marcasite-type FeSe2 (Pnnm): calculated and measured properties

### Debye temperature
| source | value | notes |
|---|---|---|
| PBE0 | 478 K | calculated |
| optB88-vdW | 458 K | calculated |
| HSE06 | 477 K | calculated |
| revTPSS | 476 K | calculated |
| r²SCAN0 | 472 K | calculated |
| MS2 | 478 K | calculated |
| RPBE | 450 K | calculated |
| r2SCAN | 485 K | calculated |
| LDA | 496 K | calculated |
| OFR2 | 482 K | calculated |
| PBEsol | 486.2 K | calculated |
| PBE | 460.9 K | calculated |
| r²SCAN+D3 | 491 K | calculated |
| PBE+D3 | 478 K | calculated |
| experiment | 366 K | calorimetric, low-temperature limit |

### Density
| source | value | notes |
|---|---|---|
| PBE | 7.075 g/cm³ | calculated |
| PBE+D3(BJ) | 7.353 g/cm³ | calculated |
| r2SCAN | 7.19 g/cm³ | calculated |
| r²SCAN+rVV10 | 7.28 g/cm³ | calculated |
| LDA | 7.584 g/cm³ | calculated |
| PBEsol | 7.435 g/cm³ | calculated |
| experiment | 7.12 g/cm³ | marcasite, X-ray diffraction |
| experiment | 7.05 g/cm³ | marcasite, from X-ray cell |

### Volume
| source | value | notes |
|---|---|---|
| B3LYP | 17.67 Å³/atom | calculated |
| r²SCAN+D4 | 16.27 Å³/atom | calculated |
| MACE-MPA-0 (machine-learned potential) | 16.33 Å³/atom | calculated |
| revPBE+D3 | 15.86 Å³/atom | calculated |
| LDA | 15.51 Å³/atom | calculated |
| PBEsol | 15.91 Å³/atom | calculated |
| PBE0 | 16.55 Å³/atom | calculated |
| HSEsol | 15.9 Å³/atom | calculated |
| r2SCAN | 16.45 Å³/atom | calculated |
| HSE06 | 16.53 Å³/atom | calculated |
| RPBE | 17.07 Å³/atom | calculated |
| PBE | 16.72 Å³/atom | calculated |
| PBE+D3(BJ) | 16.09 Å³/atom | calculated |
| BLYP | 17.9 Å³/atom | calculated |
| experiment | 16.52 Å³/atom | 198 K, diffraction |
| experiment | 16.51 Å³/atom | 148 K, diffraction |
| experiment | 16.48 Å³/atom | 50 K, diffraction |
| experiment | 16.61 Å³/atom | diffraction |

### Band gap
| source | value | notes |
|---|---|---|
| LDA | 0.28 eV | calculated |
| PBE0 | 2.21 eV | calculated |
| HSE06 | 1.59 eV | calculated |
| mBJ | 1.13 eV | calculated |
| r²SCANh | 1.54 eV | calculated |
| PBEsol | 0.31 eV | calculated |
| LAK | 0.00 eV | calculated |
| GW (G₀W₀@PBE) | 0.64 eV | calculated |
| revTPSS | 0.55 eV | calculated |
| r2SCAN | 0.79 eV | calculated |
| GW (G₀W₀@PBEsol) | 0.69 eV | calculated |
| LDA+U | 0.90 eV | calculated |
| PW91 | 0.36 eV | calculated |
| PBE | 0.36 eV | calculated |
| experiment | 0.9 eV | - |

### Entropy at 300 K
| source | value | notes |
|---|---|---|
| PET-OMAD-S (machine-learned potential) | 80.07 J/(K mol FeSe2) | calculated |
| PBEsol | 76.53 J/(K mol FeSe2) | calculated |
| r2SCAN | 77.58 J/(K mol FeSe2) | calculated |
| experiment | 86.82 J/(mol K) | standard entropy, 298 K |
| experiment | 86.91 J/(mol K) | standard entropy, 298.15 K, evaluated compilation |
| experiment | 86.8 J/(mol K) | standard entropy, 298.15 K |
| experiment | 20.76 cal/(mol K) | standard entropy, ferroselite, 298 K |

### Formation energy
| source | value | notes |
|---|---|---|
| revPBE | -0.249 eV/atom | calculated |
| rVV10 | -0.3 eV/atom | calculated |
| PBE | -0.357 eV/atom | calculated |
| PBEsol | -0.467 eV/atom | calculated |
| HSE06 | -0.246 eV/atom | calculated |
| vdW-DF3-opt2 | -0.425 eV/atom | calculated |
| r2SCAN | -0.301 eV/atom | calculated |
| PET-OMat-S+D3(BJ) (machine-learned potential) | -0.457 eV/atom | calculated |
| HSE06+D3 | -0.377 eV/atom | calculated |
| PBE+D3(BJ) | -0.447 eV/atom | calculated |
| LDA | -0.478 eV/atom | calculated |
| SevenNet-0 (machine-learned potential) | -0.375 eV/atom | calculated |
| PBE0 | -0.256 eV/atom | calculated |
| B3LYP | -0.213 eV/atom | calculated |
| experiment | -108.7 kJ/mol, or -0.3755 eV/atom | formation enthalpy, powder, 298.15 K, assessed thermochemical data |
| experiment | -109 kJ/mol, or -0.376 eV per atom | formation enthalpy, at 298 K |